DyKS<sub>2</sub> (R-3m) by rev-vdW-DF2 => atomic volume 25.4 Å³/atom [lab value: volume = 25.68 Å³/atom (294 K, diffraction)]
Ir<sub>2</sub>Y<sub>3</sub>Er<sub>4</sub>Po<sub>2</sub>F<sub>2</sub> (Imm2) by r²SCAN => atomic volume 23.6 Å³/atom
ReMnBr<sub>6</sub> (Pnnm) by r2SCAN+U => atomic volume 31.8 Å³/atom
B1 zinc oxide by PET-OMAD-S (machine-learned potential) => atomic volume 9.7 Å³/atom [lab value: ZnO (P63mc): volume = 11.90 Å³/atom (293 K, diffraction)]
Ag2CeBr6 (P-31m) by r2SCAN+rVV10 => atomic volume 29.3 Å³/atom
Ti<sub>4</sub>MgN<sub>2</sub> (R-3m) by r²SCAN => atomic volume 13.6 Å³/atom
MgCe<sub>2</sub>B<sub>6</sub>C<sub>3</sub> (P6/mmm) by r²SCAN => atomic volume 10.9 Å³/atom
SnPbRa (P-3m1) by r2SCAN+rVV10 => atomic volume 38.5 Å³/atom
Pb<sub>2</sub>InZnBa (I4mm) by r²SCAN => atomic volume 30.1 Å³/atom
AgPdLiH<sub>3</sub> (P3m1) by r²SCAN => atomic volume 9.1 Å³/atom
BeCaSiO<sub>4</sub> (I-4) by r2SCAN+rVV10 => atomic volume 11.3 Å³/atom
OsCr<sub>2</sub>O<sub>6</sub> (P4<sub>2</sub>/mnm) by r2SCAN+U => atomic volume 10.2 Å³/atom
LuCrC2 (P63/mmc) by r²SCAN => atomic volume 11.2 Å³/atom
Pb2CGe (P3m1) by GGA-PBEsol => atomic volume 24.5 Å³/atom
anatase TiO2 (I41/amd), +1% biaxial strain in the (001) plane by r²SCAN => atomic volume 11.5 Å³/atom [lab value: unstrained TiO2 (I41/amd): volume = 11.37 Å³/atom (298 K, diffraction)]
VTi<sub>2</sub>B<sub>6</sub> (R-3m) by LDA => atomic volume 8.0 Å³/atom
A-site-ordered double perovskite BaSmMn2O6 (P4/mmm) by r²SCAN => atomic volume 11.6 Å³/atom
rock-salt quicklime by LAK => atomic volume 14.1 Å³/atom [lab value: volume = 13.94 Å³/atom (298 K, diffraction)]
hcp Cd (P63/mmc) by r²SCAN => atomic volume 21.8 Å³/atom [lab value: volume = 21.59 Å³/atom (diffraction)]
K2Cu2GeS4 (C222) by HSE => atomic volume 21.9 Å³/atom
In<sub>2</sub>Au (Fm-3m), uniaxial strain ε = +0.5% along [001] by PBE+D3(BJ) => atomic volume 23.9 Å³/atom [lab value: unstrained In2Au (Fm-3m): volume = 22.91 Å³/atom (diffraction)]
CdMg<sub>3</sub>O<sub>4</sub> (Pm-3m) by PET-OMAD-S (machine-learned potential) => atomic volume 10.6 Å³/atom
HfNiSi (Pnma) by GGA-PBE => atomic volume 14.7 Å³/atom
NH<sub>4</sub>VCl<sub>3</sub> (Cmcm) by r2SCAN+rVV10 => atomic volume 13.7 Å³/atom